Calculated properties

At the r²SCAN, from the optical spectrum level, MgPd₂Sn (Cmcm, orthorhombic) shows an intraband plasma frequency of 5.38 eV.

At the r2SCAN level, Ag₃K₃P₂ (R3̄m, rhombohedral) shows a ΔH_f of -0.4 eV/atom.

According to r2SCAN, EuAgBi (P63/mmc) has a density of 9.07 g/cm^3, a decomposition energy ΔE_d (compound minus competing phases) of 11 meV per atom, a cohesive energy (E_coh) of 3.13 eV/atom and an electronic density of states at the Fermi level N(E_F) of 0.13 per eV per atom.

According to HSE06, rhombohedral GeSe (R3m) has a calculated lowest direct bandgap of 0.70 eV. In experiments on GeSe (Pnma), the smallest direct gap is 1.15 eV (single crystal, room-temperature absorption).

At the r²SCAN+SOC level, Cu3Au-type Pt₃Sn (+2% biaxial strain in the (001) plane, other dimensions held) shows a density of states within about 0.2 eV of the Fermi energy of 0.291 states/eV per atom, a Fermi-surface average of v_F of 2.639 10⁵ m/s, an E(ε) − E(0) of 18.18 meV per atom and a mean in-plane stress σ_∥ (positive = tensile) of 8.448 GPa.

At the r2SCAN level, Mg₂Ni₃P (R3̄m, rhombohedral) shows a density of 5.61 g/cm^3, a decomposition energy ΔE_d (compound minus competing phases) of -42 meV per atom, a cohesive energy (E_coh) of 3.94 eV/atom and an electronic density of states at the Fermi level N(E_F) of 0.53 per eV per atom.

At the r²SCAN+rVV10 level, AuBi₂GeSe₅ (P2/m, monoclinic) shows a Debye sound velocity of 1.76 km s⁻¹, a maximum speed of sound in any direction of 3.63 km s⁻¹, a min. single-crystal sound speed (all directions) of 1.28 km s⁻¹, a characteristic acoustic impedance of the polycrystalline material of 21.6 MRayl and a Cahill's glass limit of the phonon thermal conductivity at 300 K of 0.38 W/(m K).

According to r²SCANh, AuCrS₂ (R3̄m, rhombohedral) has a r2SCANh band gap of 1.82 eV and a minimum direct gap minus fundamental gap from r2SCANh of 0.73 eV.

At the r2SCAN level, BaF₄Ni (R3m, rhombohedral) (remark: the magnetic order is undecided) shows a maximum magnetic moment on an individual atom of 1.68 μ_B, a net magnetization of 0.09 T and a ferromagnetic stabilization energy relative to the lowest competing magnetic order of -67 meV per magnetic atom. Experimentally, BaF4Ni (Cmc21) has an ordered moment of 2 μB (for Ni, roughly, at 4.2 K, by neutron diffraction, on a powder).

At the r²SCAN+rVV10 level, Ga₂H₈KNa (R3̄m, rhombohedral) shows a net spin moment of 0.0 μ_B/atom.

At the GFN1-xTB (tight binding) level, Al₂AsGa₂P₃ (Amm2, orthorhombic) (1 + 1 superlattice) shows a mean atomic volume of 22 Å^3/atom.

According to PBE, BCdLiO₃ (P1̄, triclinic) has a net spin moment of 0.0 μ_B/atom.

At the r²SCAN, from the Fermi surface level, Co₂Ge₂NbSi₂Y (Immm, orthorhombic) shows an average plasma frequency ω_p of 2.62 eV.

According to r2SCAN, AsRhTh (P6₃mc, hexagonal) has a mean atomic volume of 21 Å^3/atom.

According to HSEsol, KAlTe2 (C2/c) has a net spin moment of 0.0 μ_B/atom.

At the r²SCAN+rVV10 level, LaCCl (C2/m) shows a calculated energy gap of 0.0 eV.